Simulation summary

Formula	Symmetry	Case	experimental value	Method	Remark	Result
LiCr2F6	Pc	-	-	r2SCAN+U	-	ΔE<sub>hull</sub> 6 meV per atom; mass per unit volume 3.67 g/cm^3
Y2Cu3RhB4C2	C222	-	-	TM	doubtful: it includes the strain energy of another functional's geometry	formation energy from the elements -0.39 eV per atom
ZrNb<sub>2</sub>Co<sub>9</sub>	R-3m	-	-	r2SCAN	-	Zr atomic magnetic moment μ(Zr) -0.41 μB; Nb atomic magnetic moment μ(Nb) 0.05 μB
K<sub>2</sub>TiO<sub>3</sub> (potassium metatitanate)	Cmcm	tantalum substitutional on titanium, in the growth that favours it most	-	r2SCAN with HSE06 band edges	further charges may be stable	defect formation energy E^f for a mid-gap Fermi level -0.96 eV
Ir2Ru	Immm	-	-	SevenNet-l3i5 (machine-learned potential)	-	lowest zone-center optical phonon frequency (negative if imaginary) 100.3 cm⁻¹
Na<sub>3</sub>SbO<sub>4</sub> (sodium orthoantimonate)	P2/c	(011)-oriented surface, O termination above 2 Na	-	r2SCAN	-	isotropic surface stress f (tensile positive) 0.3 N/m
alpha-tin monoxide	-	gallium–potassium defect pair (Ga<sub>Sn</sub>–K<sub>Sn</sub>)	-	HSE06	-	E<sub>b</sub> ((Ga<sub>Sn</sub>–K<sub>Sn</sub>)<sup>0</sup> from Ga<sub>Sn</sub><sup>+</sup> + K<sub>Sn</sub><sup>-</sup>, positive means attraction) 0.47 eV; E<sub>b</sub> ((Ga<sub>Sn</sub>–K<sub>Sn</sub>)<sup>2-</sup> from Ga<sub>Sn</sub><sup>-</sup> + K<sub>Sn</sub><sup>-</sup>, positive means attraction) -0.07 eV
Cs2CaAg2(SCN)6·2H2O	P21/c	-	volume 20.02 Å³/atom (293 K, diffraction)	r2SCAN+rVV10	-	volume 19.1 Å3/atom
CsLiGaI<sub>3</sub>	P2<sub>1</sub>/m	-	-	r2SCAN+rVV10	-	principal EFG component V<sub>zz</sub> at the Cs site -2.10 ×10²¹ V/m²; η<sub>Q</sub>(Cs) 0.04; magnitude of the Cs quadrupole coupling constant 0.174 MHz; highest ν<sub>NQR</sub>(Cs) 0.037 MHz; principal EFG component V<sub>zz</sub> at the Li site -0.041 ×10²¹ V/m²; η<sub>Q</sub>(Li) 0.73
Pb<sub>2</sub>ZrTiO<sub>6</sub> (PZT 50/50)	P4mm	-	-	r2SCAN	-	formation energy from the elements -2.62 eV per atom
V<sub>4</sub>Ru<sub>5</sub>Si	P4/mmm	-	-	r2SCAN	-	formation energy from the elements -0.40 eV per atom
Sr3Y2O6	I4/mmm	holes	-	r2SCAN + spin-orbit coupling	-	(PF/τ)_max (300 K, abs(S) ≥ 100 μV/K) 6.0 ×10¹⁰ W/(m K² s)